DFT results

Compound	Space group	System	Theory	Cell volume per atom [Å^3/atom]	observed
lead tin sulfide (PbSnS₂)	#31	-	vdW-DF-cx	25.1	-
LiSb	P4/mmm	-	r2SCAN meta-GGA	21.6	-
K₂Mg(CO₃)₂	#166	-	r2SCAN meta-GGA	12.0	-
K-Hg-In compound KHg₂In₂	#139	-	r2SCAN meta-GGA	28.9	-
L12 ScAl3	Pm-3m	at 10 GPa	DFT (PBEsol)	15.4	-
potassium mercury carbide (K₄HgC₁₆)	#164	-	DFT (PBEsol)	18.9	-
Ba₅SrC₁₂O₁₂N₁₂	#146	-	r2SCAN+rVV10	13.5	-
Cu-Al compound CuAl	#166	-	DFT (PBEsol)	13.5	CuAl (C2/m): volume 14.03 Å³/atom (diffraction)